Measurements on unstrained Pb2FeTaO6 (alloy, R3m) find an ordered moment of 3.08 μB (for Fe, 10 K, neutron powder diffraction). DFT (r2SCAN) gives Pb2FeTaO6 (P4/mmm) (-3.6% biaxial strain in the (110) plane) (remark: not the ground state) a density of states within about 0.2 eV of the Fermi level of 0.089 states/eV per atom, a spin polarisation near the Fermi level of -47.13 %, a largest spin moment on one atom of 4.058 μB, an energy relative to the unstrained cell of 35.83 meV/atom and a mean in-plane stress, positive in tension of -12.78 GPa. hybrid DFT (HSE06) gives MgMn₃Se₂Te₂ (P3m1, No. 156) (P = 8 GPa) a density of states within about 0.2 eV of the Fermi level of 0.269 states/eV per atom, a spin polarisation near the Fermi level of 53.78 % and a largest spin moment on one atom of 4.245 μB. hybrid DFT (HSE06) predicts that RhIn2 (P4/mmm) has a density of states within about 0.2 eV of the Fermi level of 0.365 states/eV per atom and a mean Fermi velocity of 9.576 10⁵ m/s. MS1 gives Ti₃VC₂Sn₂ (P3m1, No. 156) a density of states within about 0.2 eV of the Fermi level of 0.538 states/eV per atom. MS0 predicts that FeNiP (P6̄2m, No. 189) (+1.8% shear deformation between [112̄0] and [0001]) has a density of states within about 0.2 eV of the Fermi level of 0.397 states/eV per atom, a spin polarisation near the Fermi level of 13.79 % and a largest spin moment on one atom of 1.868 μB. optPBE-vdW gives RhPt5 (C2/m) (+2.4% uniaxial strain along [100]) a density of states within about 0.2 eV of the Fermi level of 2.014 states/eV per atom, an energy relative to the unstrained cell of 4.356 meV/atom and a uniaxial stress, positive in tension of 3.685 GPa. rev-vdW-DF2 predicts that the (0001) surface of SnTe2 (P-3m1) (11.3 Å film) has a density of states within about 0.2 eV of the Fermi level of 0.543 states/eV per atom. r²SCAN+D3(BJ)-ATM gives MgSc₂N (P6₃/mmc, No. 194) a density of states within about 0.2 eV of the Fermi level of 0.931 states/eV per atom. WC predicts that Fe₃Ni (Cmmm, No. 65) has a density of states within about 0.2 eV of the Fermi level of 1.135 states/eV per atom, a mean Fermi velocity of 2.871 10⁵ m/s, a spin polarisation near the Fermi level of -1.36 % and a largest spin moment on one atom of 2.344 μB. BLYP gives Zr₄PdAu (I422, No. 97) a density of states within about 0.2 eV of the Fermi level of 1.172 states/eV per atom. Experiment gives unstrained CoPd3 (alloy, Fm-3m) an ordered moment of 2 μB (for Co, neutron diffuse scattering). DFT-PBEsol gives CoPd₃ (P4/mmm, No. 123) (under biaxial strain of -1% in the (001) plane) a density of states within about 0.2 eV of the Fermi level of 1.002 states/eV per atom, a spin polarisation near the Fermi level of -50.90 %, a largest spin moment on one atom of 2.039 μB, an energy relative to the unstrained cell of 1.733 meV/atom and a mean in-plane stress, positive in tension of -2.244 GPa. BEEF-vdW gives a (100)-oriented surface of WPtCu (P4/nmm, No. 129) (6.9 Å thick layer) a density of states within about 0.2 eV of the Fermi level of 0.654 states/eV per atom.